crystal & space group & functional & result & experiment \\
\hline
Th₆AlGe₂ & I4/mcm & DFT (r2SCAN) & density 10.24 g/cm³; energy above competing phases 6 meV/atom; cohesive energy 5.72 eV/atom; states at Fermi level 0.79 per eV per atom & - \\
ScF₃ & Pnma & DFT (r2SCAN) & density 3.98 g/cm³; cohesive energy 5.89 eV/atom & density = 4 g/cm³ (ScF3(II), orthorhombic, X-ray density, metastable phase made at 100 kbar); ScF3 (Pm-3m): cohesive energy = 5.86 eV per atom (heats of formation) \\
LiTi₂S₄ & P3m1 & vdW-DF-cx & barrier to sliding 1.03 meV/Å² & - \\
CuAl & P2/m & PET-MAD-S 1.6 (machine-learned potential) & volume 13.2 Å³ per atom & CuAl (C2/m): volume = 14.03 Å³/atom (diffraction) \\
RbV₂O₅ & Cc & DFT (r2SCAN) & density 3.34 g/cm³; energy above competing phases 39 meV/atom; cohesive energy 5.59 eV/atom & - \\
KBa2SbO & Cmcm & r2SCAN+rVV10 & density 4.89 g/cm³; energy above competing phases -5 meV/atom; cohesive energy 3.96 eV/atom & - \\
PdIn4 & P4/mcc & r2SCAN+rVV10 & density 8.19 g/cm³; energy above competing phases 74 meV/atom; cohesive energy 3.24 eV/atom; states at Fermi level 0.36 per eV per atom & - \\
inverse perovskite Ti₃InN & - & PET-OMAD-S (machine-learned potential) & shear modulus (Hill average) 46.26 GPa; Young's modulus (Hill average) 125.6 GPa; elastic constant C11 205.8 GPa; elastic constant C12 117.5 GPa; elastic constant C44 47.73 GPa; Poisson's ratio (Hill average) 0.357 & - \\
LuCu₃S₃ & R-3 & DFT (r2SCAN) & density 6.45 g/cm³; energy above competing phases 7 meV/atom; cohesive energy 4.52 eV/atom & LuCu3S3 (trigonal, P-3): density = 6.4 g/cm³ (X-ray density) \\
fcc Cu & - & DFT (PBEsol) & bulk modulus 165 GPa & bulk modulus = 140 GPa (293 K, soft) \\
4H-SiC, doped with 10^19.5 cm⁻³ Be, grown at 1925 °C with anion share 1 & - & VASP (PBEsol) & acceptor level 0.293 eV; supersaturation 0.264 eV & - \\
ZrMo2O8 & Pmn21 & DFT (r2SCAN) & theoretical band gap 3.62 eV & - \\